First-principles data

- largely disordered AlPt on a HfSiO$_{4}$ substrate, interfacial oxygen 2 nm⁻²: r2SCAN with HSE06 band edges (remark: a learned potential made the glass; doubtful) hole barrier 4.165 eV
- SrBi$_{2}$SnO$_{6}$ (R3, rhombohedral), at 300 K: DFT-r2SCAN isochoric heat capacity 2.24 MJ/(m³ K), cubic forces at classical thermal displacements percent of harmonic 16
- Cd$_{4}$ZnO$_{5}$ (11$\bar{2}$0) surface (R3m, rhombohedral), 7.0 Å film: HISS calculated band gap 2.56 eV [expt.: Cd0.8Zn0.2O (alloy, Fm-3m): optical gap 2.52 eV (film, Optical gap)]
- Cd$_{3}$Zn$_{5}$O$_{8}$ (P3m1, trigonal), aluminum substitutional on zinc (site 5 of 5), 1 in 15: DFT-r2SCAN substitution energy -3.51 eV
- Ba3IrPt (R-3m): r2SCAN+rVV10 shear modulus 6.1 GPa, Young's modulus 16.8 GPa, Poisson ratio 0.37, density 6.51 g/cm³, hydrostatic bulk modulus 17.6 GPa, universal anisotropy index 8.9
- Hf$_{2}$NbPt (Fm$\bar{3}$m, cubic): DFT-r2SCAN volume 18.3 Å³ per atom
- RhAs$_{2}$ (rhodium diarsenide) (P2$_{1}$/c, monoclinic), phosphorus substitutional on arsenic, site 4e at 0.16 0.13 0.82, in the growth that favours it most: r2SCAN with HSE06 band edges formation energy with Fermi level at valence band top (charge 0) 0.04 eV
- LiAg3In2Cl6 (C2): WC (remark: doubtful: it includes the strain energy of another functional's geometry) energy of mixing from Li2InCl3 and Ag2InCl3 in the Immm structure 5.291 meV/atom
- Ca$_{5}$Co$_{2}$Nb$_{4}$O$_{18}$ (Pc, monoclinic): r2SCAN+U electrons per atom (filled shells, Co 3d) 7.1, band centre from the valence band top (filled shells, Co 3d) -2.03 eV, electrons per atom (filled shells, Nb 4d) 2.6, band centre from the valence band top (filled shells, Nb 4d) -3.82 eV, electrons per atom (filled shells, O 2p) 5.0, band centre from the valence band top (filled shells, O 2p) -2.36 eV
- Ba$_{3}$SrAu (Cm, monoclinic): DFT-r2SCAN states at the Fermi level per eV per atom of its element (Ba 5d) 0.80, states at the Fermi level per eV per atom of its element (Sr 4d) 0.58, states at the Fermi level per eV per atom of its element (Au 5d) 0.030
- Nb$_{6}$Si$_{2}$O$_{11}$ (P$\bar{3}$m1, trigonal), ion: Cu, by: interstitial, directions: 1: a search for hops corrected in HSE06 (with a learned potential, which alone relaxed some or all structures) migration barrier for interstitial Cu along the easiest path, by HSE06 3.62 eV
- Sc$_{4}$Cu$_{2}$GaAl (R$\bar{3}$m, rhombohedral): DFT-r2SCAN resistivity times mean free path along worst axis 18.8 ×10⁻¹⁶ Ω m²
- PtGeTe (P213), at 600 K: DFT-r2SCAN frequency below which heat is carried in 100 nm grains (50%) 63 cm-1, frequency below which heat is carried in 100 nm grains (90%) 113 cm-1
- Sr$_{2}$CPNIBr (Pm, monoclinic): DFT-HSE06 calculated smallest direct gap 3.925 eV
- Y$_{2}$AgAl (Pmma, orthorhombic): DFT-r2SCAN absorption of a small sphere in water (400 to 700 nm) 17 μm²/μm³, absorption of a small sphere in water (700 to 1350 nm) 5.6 μm²/μm³
- C$_{9}$H$_{16}$CuN$_{2}$O$_{7}$ (P$\bar{1}$, triclinic): r2SCAN+rVV10 volume 8.8 Å³ per atom